Crystal	Symmetry	Case	observed	Theory	Remark	Result
K2PbP4O12	I-4	-	-	DFT-HSE06	-	theoretical least direct gap 6.82 eV; theoretical band gap with spin-orbit coupling 5.64 eV; theoretical least direct gap with spin-orbit coupling 5.67 eV
Ti5Ga2Al	I4/mmm	-	-	DFT-r2SCAN	-	volume 16.1 Å³ per atom
GaAl	P-1	-	-	DFT-r2SCAN	-	field gradient Vzz (Ga) -2.35 ×10²¹ V/m²; field gradient's asymmetry (Ga) 0.07; quadrupole coupling size (Ga) 9.71 MHz; highest NQR line (Ga) 4.86 MHz; field gradient Vzz (Al) 0.38 ×10²¹ V/m²; field gradient's asymmetry (Al) 0.18
Pt2CoAl3	P4/mmm	uniaxial strain ∥ [110]: +0.75%	-	DFT-r2SCAN	-	mean transverse strain -0.255 %
C18H12N4	P-1	at a pressure of 1 GPa	-	r2SCAN+rVV10	doubtful	hole mass (harmonic mean over directions) 0.602 m_e
Sr6Bi3O2	I4/mmm	-	-	r2SCAN+rVV10	-	formation energy -1.78 eV per atom
wurtzite-derived Mg2PN3	-	(100) biaxial strain, ε = -1%	unstrained Mg2PN3 (Cmc21): volume 10.87 Å³/atom (diffraction)	DFT-PBEsol	-	volume 10.7 Å³ per atom
Pb2Pt3O8	C2/m	-	-	r2SCAN+rVV10 shifted to the HSE06 gap	-	theoretical onset above band gap 0.37 eV; onset of direct absorption at 10 per μm 2.48 eV; direct absorption at 589 nm 0.00 per μm; efficiency of an ideal solar cell 0.5 μm thick by direct absorption 11.6 %